DFT results

DFT-PBEsol gives orthorhombic LaSmRh4Si4 (space group Cmmm) (-1% biaxial strain in the (010) plane) a V/N of 16.7 Å3/atom.

DFT-PBEsol gives tetragonal SbSO (space group I4/mmm) (-2% uniaxial strain along [110]) a DOS near EF (about ±0.2 eV) of 0.088 states/eV per atom, an elastic strain energy of 4.235 meV per atom and a uniaxial stress (+ tensile, − compressive) of -4.057 GPa.

DFT-r2SCAN gives tetragonal VNi5Zn2 (space group I4/mmm) an average V Bader charge of 1.16 e, an average Ni Bader charge of -0.31 e and an average Zn Bader charge of 0.20 e.

r²SCAN+rVV10 predicts that KNdSiS4 (space group P21) (remark: without LO-TO splitting) has a top zone-centre optical mode of 567 cm^-1.

DFT-HSE06 gives rhombohedral AuSbSn (space group R-3m) a calculated E_gap of 0.00 eV.

DFT-r2SCAN gives YMg2Rh4Sn (space group R-3m) an ωp of 3.68 eV, an RMS Fermi velocity of 6.02 ×10⁵ m/s, a ρλ of 23.2 ×10⁻¹⁶ Ω m², a smallest principal plasma frequency of 3.54 eV, a Drude plasma energy (maximum over directions) of 3.75 eV and a ρ × λ (best axis) of 22.5 ×10⁻¹⁶ Ω m².

DFT-r2SCAN gives YScNi (space group P21/m) a calculated E_gap of 0.00 eV.

r²SCAN+rVV10 gives triclinic C15H16ClN3O4 (space group P-1) a hole effective mass mh* at 11° to the [1−10] axis of 4.5 m₀, a hole effective mass mh* at 20° from [001] of 18 m₀ and a hole effective mass mh* at 11° to the [11−1] axis of 39 m₀.

DFT-r2SCAN gives cubic CuAsF6 (space group Fm-3m) a Cu 3d partial density of states at the Fermi level per eV per Cu atom of 0.83, an As 4s partial density of states at the Fermi level per eV per As atom of 0.007, an As 4p partial density of states at the Fermi level per eV per As atom of 0.003 and a F 2p partial density of states at the Fermi level per eV per F atom of 0.010.

DFT-r2SCAN gives rhombohedral W2Mn3Fe (space group R-3m) a DOS(EF) of 0.73 per eV per atom.

r²SCAN+rVV10 predicts that amorphous Ta60Zr32Ba8 oxide (remark: a learned potential made the glass; this method failed its lab check; its conductivities tend to be low) has a kAF (T = 100 K) of 0.386 W m⁻¹ K⁻¹, a kAF (T = 150 K) of 0.529 W m⁻¹ K⁻¹, a kAF (T = 200 K) of 0.635 W m⁻¹ K⁻¹, a kAF (T = 250 K) of 0.713 W m⁻¹ K⁻¹, a kAF (T = 400 K) of 0.841 W m⁻¹ K⁻¹ and a kAF (T = 500 K) of 0.882 W m⁻¹ K⁻¹.

DFT (LDA) gives rhombohedral GaAl6As5Sb2 (space group R3m) (remark: doubtful: it includes the strain energy of another functional's geometry) an E_f of -0.35 eV atom⁻¹.

r²SCAN+rVV10 with HSE06 band edges gives the V(Zn) defect in chalcopyrite ZnSiSb2 (in the growth that favours it most) an E_form at the VBM (q = 0) of 1.77 eV, an E_form at the VBM (q = -1) of 1.79 eV and an E_form at the VBM (q = -2) of 1.84 eV.

r²SCAN with HSE06 band edges gives the V(H) defect in monoclinic RbZn(HSeO3)2Cl (space group P2/c) (in the growth that favours it most) (remark: further charges may be stable) a defect formation energy at mid-gap of 0.24 eV.

DFT-r2SCAN predicts that hexagonal Y2In (space group P63/mmc) (+1.2% uniaxial strain along [1-100]) has a V/N of 28.5 Å3/atom. Measurements on unstrained Y2In (P63/mmc) find a volume of 28.26 Å³/atom (diffraction).

DFT-r2SCAN predicts that Ta4Nb4Tc (space group I4/mmm) has an ωp of 5.95 eV, an RMS Fermi velocity of 4.67 ×10⁵ m/s, a ρλ of 7.11 ×10⁻¹⁶ Ω m², a smallest principal plasma frequency of 5.01 eV, a Drude plasma energy (maximum over directions) of 7.48 eV and a ρ × λ (best axis) of 4.43 ×10⁻¹⁶ Ω m².

DFT-r2SCAN gives Al and Si on each other's sites in CuAl2Si2O7F2 (space group Pnma) (charge: 0) a ΔE for site exchange of a nearby atom pair of 1.74 eV.

DFT-r2SCAN gives tetragonal Sr2Au4Ga3Si (space group P-4m2) (remark: metallic, and in good metals electrons carry most of the heat) a ratio of bulk modulus to shear modulus of 2.84, a longitudinal wave speed cL of 3.53 km/s, a shear wave velocity of 1.73 km/s, a vm of 1.94 km/s, a θ_Debye of 209 K and a κ_min of 0.51 W m⁻¹ K⁻¹.

DFT-r2SCAN predicts that the (100) surface of HfGe2O6 (space group C2/c) (ending in O over O and Ge, from the bulk band edges) has a surface ionization potential of 8.44 eV.

vdW-DF3-opt2 predicts that B1 CaTe has an isotropic modulus of rigidity of 26.2 GPa, an aggregate Young's modulus of 64.6 GPa, an isotropic Poisson's ratio of 0.232, a stiffness matrix element C11 of 95.0 GPa, a stiffness matrix element C12 of 12.8 GPa and a stiffness matrix element C13 of 12.8 GPa.

r²SCAN with HSE06 band edges gives the Cl(S) defect in orthorhombic AgPS (space group Pnma) (in the growth that favours it most) an E_form at the VBM (q = +1) of 0.69 eV, an E_form at the VBM (q = 0) of 1.39 eV and an E_form at the VBM (q = -1) of 1.55 eV.

r²SCAN+rVV10 gives ZrS2 on Mo0.5W0.5S2 a binding energy Eb of 15.8 meV/Å^2, an interlayer distance of 3.31 angstrom and an interfacial dipole step ΔV of 0.0887 eV.

DFT-r2SCAN predicts that orthorhombic Ca4InGeN2 (space group Amm2) has an ωp of 3.00 eV, an RMS Fermi velocity of 5.66 ×10⁵ m/s, a ρλ of 35.2 ×10⁻¹⁶ Ω m², a smallest principal plasma frequency of 0.36 eV, a Drude plasma energy (maximum over directions) of 4.71 eV and a ρ × λ (best axis) of 16.0 ×10⁻¹⁶ Ω m².

DFT-r2SCAN gives monoclinic ZnGaAl3 (space group P21/m) a principal component of the electric field gradient at the zinc site of -2.21 ×10²¹ V/m², an asymmetry parameter of the electric field gradient at Zn of 0.16, a Zn quadrupolar coupling constant CQ (absolute value) of 6.52 MHz, a max. NQR freq. (Zn) of 1.95 MHz, a principal component of the electric field gradient at the gallium site of -2.05 ×10²¹ V/m² and an asymmetry parameter of the electric field gradient at Ga of 0.13.

DFT-r2SCAN predicts that the rhombohedral Co4Si7(01-12) surface (space group R-3m) (no spin) has a surface energy per unit area of 1.73 J/m^2.

r²SCAN+U predicts that K2CeGe2O6 (space group C2/m) has a K 3p PDOS per atom integrated over occupied states of 6.0, an occupied K 3p band centre relative to the VBM of -12.40 eV, a Ce 5d PDOS per atom integrated over occupied states of 1.5, an occupied Ce 5d band centre relative to the VBM of -3.17 eV, a Ce 4f PDOS per atom integrated over occupied states of 0.8 and an occupied Ce 4f band centre relative to the VBM of -1.82 eV.

DFT-PBEsol gives Li4Ba4Bi3Sb (space group I4mm) an E_f of -0.91 eV atom⁻¹.

DFT-r2SCAN predicts that tetragonal NiIr2Cu (space group P4mm) (remark: metallic, and in good metals electrons carry most of the heat) has a ratio of bulk modulus to shear modulus of 1.96, a longitudinal wave speed cL of 5.02 km/s, a shear wave velocity of 2.77 km/s, a vm of 3.08 km/s, a θ_Debye of 393 K and a κ_min of 1.1 W m⁻¹ K⁻¹.

r²SCAN shifted to the HSE06 gap predicts that monoclinic MgH2Se2O8 (space group P21/c) has a n(589 nm) at 5° from c of 1.64, a RI at 589 nm (along b) of 1.65 and a refractive index at 589 nm for light polarized almost perpendicular to the bc plane of 1.68.

DFT-r2SCAN predicts that monoclinic Ca4EuO(BO3)3 (space group Cm) (remark: without LO-TO splitting) has a top zone-centre optical mode of 1343 cm^-1.

DFT-HSE06 predicts that the XPS O 1s signal of Ruddlesden–Popper Sr4Ti3O10 has a core-electron binding energy (CEBE) measured from the VB top of 526.39 eV.

a learned potential, on a structure that the potential relaxed and DFT didn't gives Hf6MoN7 (space group R-3) a volume after relaxation with a machine-learning interatomic potential instead of DFT of 11.34 Å3/atom, a ΔEf with both energy and relaxation from an ML potential instead of DFT of -1.671 eV atom⁻¹ and a machine-learned force field energy above the hull of competing phases (MLFF-optimised geometry, not optimised by DFT) of 46 meV per atom.